First-principles data

C2 Cr1 N2 Ti3 [P3m1, #156] was studied in r²SCAN+rVV10, where its volume equals 9.6 Å³ per atom. CaGe2 [P-3m1] was studied in r2SCAN, where its volume equals 23.0 Å³ per atom. MgCu5 [R32] was studied in r2SCAN, where its volume equals 12.4 Å³ per atom. Ca1 Ru2 Sb2 [I4/mmm, #139] was studied in revTPSS, where its volume equals 21.3 Å³ per atom. Within r²SCAN+D3(BJ)-ATM, titanium sesquisulfide [R3̄, #148] (+1.5% uniaxial strain parallel to [112̄0]) is found to have a volume of 17.5 Å³ per atom. Within HSE06+D3, Ga15 S16 Sc1 [P3m1, #156] is found to have a volume of 21.2 Å³ per atom. Al2 As1 Ga1 In1 P3 [Cm, #8] was studied in LDA, where its volume equals 21.8 Å³ per atom. AlAu2Cu9 [P-3m1] was studied in r2SCAN, where its volume equals 12.8 Å³ per atom. Experimentally, C21H17ClFN3O2 (P1) has a volume of 10.26 Å³/atom (100 K, diffraction). Within r²SCAN+rVV10, C₂₁H₁₇ClFN₃O₂ [P1, #1] is found to have a volume of 9.8 Å³ per atom. Within r²SCAN+D3(BJ), S1 Se7 Sn2 Ta2 [P3m1, #156] is found to have a volume of 23.8 Å³ per atom. Ge1 Ni5 Ti1 [P4/mmm, #123] was studied in r2SCAN, where its volume equals 12.1 Å³ per atom. Nb1 Rh5 Zn4 [P4/mmm, #123] was studied in r2SCAN, where its volume equals 13.9 Å³ per atom. Ag1 Hg1 In1 S3 Se1 Zn1 [P1, #1] was studied in r2SCAN, where its volume equals 24.3 Å³ per atom. Ag1 K1 Li1 O4 V1 [I4̄, #82] was studied in PBEsol, where its volume equals 13.4 Å³ per atom. Within PBEsol, Br6 In2 Rb1 Y1 [R3, #146] (-0.8% (101̄0) biaxial strain) is found to have a volume of 37.9 Å³ per atom. Within HSE12s, Hf3 Sc2 Zn6 Zr1 [I4mm, #107] is found to have a volume of 18.5 Å³ per atom.